Calculated properties

K₂LiGaF₆ in Fm-3m, F monovacancy (VF) by r2SCAN with HSE06 band edges → E(+/0) - E_VBM 6.19 eV, donor ionization energy (+/0) 2.84 eV, acceptor ionization energy (0/-) 6.63 eV, E_CBM - E(0/-) 2.39 eV
h-boron nitride in P6₃/mmc, -1.5% biaxial strain in the (0001) plane by GFN1-xTB (tight binding) (remark: doubtful) → harmonic average of the effective mass of holes over crystal directions 1.215 m0
Ti₂Ta₄C₃As₃ in C2/c by r2SCAN → Ti 3d orbital occupancy per atom 2.9, titanium 3d band centre (filled states only, Fermi level at zero) -3.02 eV, Ta 5d orbital occupancy per atom 3.9, C 2p orbital occupancy per atom 3.3, carbon 2p band centre (filled states only, Fermi level at zero) -4.69 eV, As 4s orbital occupancy per atom 1.5
O3-sodium cobalt oxide in R-3m by r2SCAN+U → bulk elastic modulus 159 GPa
Sc₃Nb₂C₄ in C2/m by r2SCAN → ε_2^inter(3 eV) 11, ε_2^inter(5 eV) 8.9
C6H8ClNO3 in P21/c by r2SCAN+rVV10 → conduction-band effective mass 11.00 m0
marcasite-type FeSe2 in Pnnm by PBEsol → volume per atom 15.9 Å^3/atom [expt.: volume 16.61 Å³/atom (diffraction)]
Bi₂MnGaO₆ in P1 by r2SCAN+U → elastic tensor component C11 234 GPa, elastic tensor component C12 53.6 GPa, elastic tensor component C13 99.8 GPa, elastic tensor component C22 187 GPa, elastic tensor component C23 82.6 GPa, elastic tensor component C33 115 GPa
Li2EuGeSe2S2 in C2 by r2SCAN shifted to the HSE06 gap → 589 nm refractive index along an indicatrix axis inclined at 20° to a 2.47, refractive index along the b axis at 589 nm 2.52, RI at 589 nm (20° from the c axis) 2.52
ScPtIn₂ in Cmcm by r2SCAN → mean Bader charge on scandium atoms 1.59 e, mean Bader charge on platinum atoms -1.77 e, mean Bader charge on indium atoms 0.09 e
TiNb₇ in I4/mmm by PBEsol → formation energy from the elements 0.02 eV atom⁻¹
strontium orthosilicate in Fddd, (010) facet, 7.6 Å film by r2SCAN → surface IP 5.11 eV
Hf4SnSe10 in C2/m, neutral Se vacancy (site 3 of 5), 30-atom cell by r2SCAN+D3(BJ) → average outward displacement of the defect's nearest neighbors 0.291 angstrom, maximum host-atom displacement Δr_max 0.368 angstrom
Zr₆NiP₂ in P-62m by r2SCAN (remark: metallic, and in good metals electrons carry most of the heat) → Pugh ratio (K/G) 1.81, longitudinal speed of sound 5.96 km s⁻¹, shear wave velocity 3.36 km s⁻¹, average sound speed v_avg 3.74 km s⁻¹, θ_D 420 K, κ_min 1.0 W m⁻¹ K⁻¹
terbium manganite in Pnma by revPBE+D3 (remark: 4f moments left out) → m_spin(Mn) 3.04 μB [expt.: ordered moment 3.95 μB (for Mn, the largest moment in an elliptical cycloid, at 12 K, by neutron diffraction, on a powder)]
C14H8Br2O2 in P21212 by r2SCAN+rVV10 → size of the Br NMR quadrupolar coupling C_Q 541 MHz, highest NQR transition frequency for Br 271 MHz
Ta₂V₃Ni in R-3m by r2SCAN → elastic tensor component C11 323 GPa, elastic tensor component C12 159 GPa, elastic tensor component C13 151 GPa, elastic tensor component C33 390 GPa, elastic tensor component C44 87.1 GPa, elastic tensor component C14 3.8 GPa
fluorite calcium fluoride, +2.25% shear strain between [110] and [001] by PBEsol → minimum optical phonon frequency ω_min at the Γ point (imaginary modes negative) 238.1 cm⁻¹, mean clamped-ion dielectric constant 2.324, mean long-wavelength refractive index 1.524 [expt.: unstrained CaF2 (Fm-3m): electronic permittivity 2.04, refractive index 1.43 (typical value)]
Ir₈Ni in I4/mmm by LDA → DOS within ~0.2 eV of E_F 1.038 states/eV per atom
Ta₃Ni–amorphous HfSiO₄ interface by r2SCAN with HSE06 band edges (remark: a learned potential made the glass; doubtful) → p-SBH 4.512 eV
TeSe₂ in P2₁ by HSE06+SOC → Seebeck coefficient α at 600 K without doping 255 μV K⁻¹, Seebeck coefficient α at 900 K without doping 194 μV K⁻¹
WVO₄ in P-42₁m, (001) facet, 11.1 Å film by HSE06 (remark: doubtful: it includes the strain energy of another functional's geometry) → specific surface energy 0.25 J/m²
TlYbSe2 in R-3m by r2SCAN+rVV10 → principal EFG component V_zz at the Tl site -5.70 ×10²¹ V/m², η of the EFG at Tl 0.12, principal EFG component V_zz at the Se site 10.4 ×10²¹ V/m², η of the EFG at Se 0.03
In₅GaTeSe₅ in Cm, 2D sheet, 2 layers by rVV10 (remark: doubtful) → CBM depth below vacuum 4.88 eV